[r2SCAN meta-GGA] KVO₂(SO₄) (space group P2₁2₁2₁): electric field gradient Vzz at K = -0.85 ×10²¹ V/m², EFG asymmetry parameter η at the K site = 0.73, unsigned quadrupole coupling constant (QCC) of K = 1.24 MHz, highest NQR transition frequency for K = 0.673 MHz, electric field gradient Vzz at V = 4.11 ×10²¹ V/m², EFG asymmetry parameter η at the V site = 0.36
[HSE06 hybrid DFT] Si₁₇As₁₂ (space group F4̄3m): formation energy from the elements = 0.12 eV/atom
[r2SCAN+U] sigma-nickel diphosphate: splitting between the top valence band and the next same-spin band = 0.03 eV
[DFT (PBEsol)] wurtzite cadmium(II) sulfide (space group P6₃mc), +3% strain applied along the [0001] axis: mean atomic volume = 25.0 Å^3/atom; vs measured: unstrained CdS (P63mc): volume 25.12 Å³/atom (diffraction)
[r2SCAN+SOC] Sc₂Pt₉Zn (space group P4/mmm), neutral interstitial H atom, 24-atom host supercell, chemical potentials taken from the elemental phases: E_f = 0.42 eV
[r2SCAN meta-GGA] K₂Ti₂Sn₂O₇ (space group P3̄m1): occupation n_5p per Sn atom = 1.3, tin 5p band centre (filled states only, valence band top at zero) = -2.92 eV, occupation n_2p per O atom = 5.0, oxygen 2p band centre (filled states only, valence band top at zero) = -3.20 eV
[r2SCAN shifted to the HSE06 gap] Ba₂ThTcO₆ (space group Fm3̄m): optical absorption edge at 10 μm⁻¹ (direct transitions only) = 3.59 eV, α_direct at λ = 589 nm = 0.00 per μm, theoretical maximum power conversion efficiency of a 0.5 μm thick solar cell from direct absorption = 0.9 %
[optB86b-vdW] In₅As₄P (space group Imm2): calculated energy band gap = 0.00 eV
[r2SCAN meta-GGA] Na3BiMg2O6 (space group C2/m): Pugh ratio (K/G) = 1.44, longitudinal wave velocity = 6.14 km s⁻¹, S-wave velocity VS = 3.69 km s⁻¹, average speed of sound = 4.08 km s⁻¹, TD = 538 K, minimum lattice thermal conductivity = 1.5 W/(m·K)
[r2SCAN meta-GGA] Y₈IrAu₂ (space group C2/m): occupation n_4d per Y atom = 2.1, Y 4d-band center vs. EF (occupied states) = -1.56 eV, occupation n_5d per Ir atom = 8.0, Ir 5d-band center vs. EF (occupied states) = -2.79 eV, occupation n_5d per Au atom = 9.5, Au 5d-band center vs. EF (occupied states) = -5.04 eV
[r2SCAN meta-GGA] Rb₃Pa₂UN₆ (space group C2/m): hole mass mh at 7 degrees from [101] = 18 m_0
[r2SCAN meta-GGA] La2Ni4Si3P (space group P4mm): absorptive part of the interband relative permittivity at 0.5 eV = 51, absorptive part of the interband relative permittivity at 0.75 eV = 30, absorptive part of the interband relative permittivity at 1 eV = 17, absorptive part of the interband relative permittivity at 1.25 eV = 10, absorptive part of the interband relative permittivity at 1.5 eV = 10, absorptive part of the interband relative permittivity at 2 eV = 14
[r2SCAN + SOC] Na₄B₂O₅ (space group C2/c), n-type conduction: thermopower at 900 K for a doping level of 1e+18 cm⁻³ = -556 μV/K, thermopower at 900 K for a doping level of 1e+19 cm⁻³ = -359 μV/K, thermopower at 900 K for a doping level of 1e+20 cm⁻³ = -173 μV/K
[r2SCAN+rVV10 with HSE06 band edges] tin(II) oxide (SnO) (space group Pmn2₁), In incorporated on the Sn sublattice, at the chemical potential limit most favorable to the defect (remark: further charges may be stable): defect formation energy at the valence band maximum (q = 0) = 1.03 eV, defect formation energy at the valence band maximum (q = -1) = 1.95 eV
[PBE0] β-Si3N4 (space group P63/m), Ge on Si's site next to P on Si's site: (+/-) level relative to the valence band maximum = 4.35 eV
[r2SCAN meta-GGA] Sr₂CdZnO₂S₂ (space group P3m1): phonon contribution to the Helmholtz free energy (T = 50 K) = 40 meV atom⁻¹, phonon contribution to the Helmholtz free energy (T = 100 K) = 36 meV atom⁻¹, phonon contribution to the Helmholtz free energy (T = 200 K) = 19 meV atom⁻¹, phonon contribution to the Helmholtz free energy (T = 298 K) = -8 meV atom⁻¹, phonon contribution to the Helmholtz free energy (T = 600 K) = -132 meV atom⁻¹, phonon contribution to the Helmholtz free energy (T = 1000 K) = -354 meV atom⁻¹